Crystal & Space group & Case & experimental value & Theory & Volume [Å3/atom] \\
\hline
Sc$_2$Dy$_3$S$_6$ & C2/m & - & - & PBEsol & 20.5 \\
CrPtCo$_3$CuS$_8$ & Cm & - & - & r2SCAN & 16.2 \\
TmOBr & P4/nmm & - & - & PBE & 22.7 \\
Li$_3$SbSe$_3$ & P2$_1$3 & - & - & r2SCAN+rVV10 & 21.2 \\
AlLiSi$_2$N$_4$ & Cmc2$_1$ & - & - & r2SCAN & 9.6 \\
3R-CaSi2 & R-3m & -2.4% uniaxial strain along [1-100] & unstrained CaSi2 (P-3m1): volume = 22.25 Å³/atom (diffraction) & PBEsol & 21.6 \\
Co$_2$S & Fm$\bar{3}$m & - & - & PBE & 11.3 \\
hexagonal diamond Si & P63/mmc & +2% biaxial strain in the (0001) plane & unstrained Si (Fd-3m): volume = 20.02 Å³/atom (diffraction) & PW91 & 21.6 \\
fluorite-type Ga$_2$Au & - & -2.4% uniaxial strain along [001] & unstrained Ga2Au (Fm-3m): volume = 18.57 Å³/atom (diffraction) & WC & 19.0 \\
Bi$_2$CeO$_4$Se & P4/mmm & - & - & r2SCAN+rVV10 & 16.5 \\
Ta$_2$HgO$_6$ & Cmc2$_1$ & - & - & PBE & 13.2 \\
MoTaLiO$_6$ & P31c & - & - & r2SCAN & 10.9 \\